Computed values

Task: estimate the DFT (r2SCAN) result for La2Pd [#62].
Answer: plasma frequency ω_p 2.77 eV, Fermi-surface rms average of v_F 2.88 ×10⁵ m/s, resistivity–mean free path product (ρλ) 19.4 ×10⁻¹⁶ Ω m², minimum plasma frequency 2.17 eV, largest principal value of ω_p 3.28 eV and ρλ along the most favorable axis 14.5 ×10⁻¹⁶ Ω m²

Task: estimate the DFT (r2SCAN) result for AuPdScSn [#216].
Answer: formation energy from the elements -0.72 eV per atom

Task: estimate the DFT (r2SCAN) result for Pd5AuSn3 [P63/mcm].
Answer: unscreened free-carrier plasma energy ħω_p 4.48 eV, minimum unscreened ħω_p over polarizations 4.35 eV, lowest plasmon energy ħω_pl 11.79 eV, plasmonic figure of merit −ε′/ε″ at 633 nm 0.37, solar absorptance of an opaque sample 39 % and fraction of daylight transmitted by a 10-nm-thick film 33 %

Q: What does DFT (r2SCAN) give for ordered CuIn0.5Ga0.5Se2 [#121]?
A: The formation energy from the elements is -0.56 eV per atom.

Q: What does DFT (LDA) give for CaPbSnTe3 [#44] (remark: doubtful: it includes the strain energy of another functional's geometry)?
A: The formation energy from the elements is -0.75 eV per atom.

Task: estimate the DFT (r2SCAN) result for B4GaNa3O9 [#11].
Answer: atomic volume 10.7 A^3/atom
In experiments on it, the volume is 10.63 Å³/atom (293 K, diffraction).

Task: estimate the r2SCAN+rVV10 result for NaGa2UBr8 [P2/m].
Answer: energy above the convex hull 173 meV/atom, crystal binding energy relative to isolated atoms 3.24 eV per atom, ρ 4.44 g/cc and formation energy per atom including spin-orbit coupling -1.159 eV per atom

Q: What does DFT-PBEsol give for D022 Pd3Ta ((001) in-plane biaxial strain of +3%, no out-of-plane cell relaxation)?
A: The minimum optical phonon frequency ω_min at the Γ point (imaginary modes negative) is 101.6 cm^-1.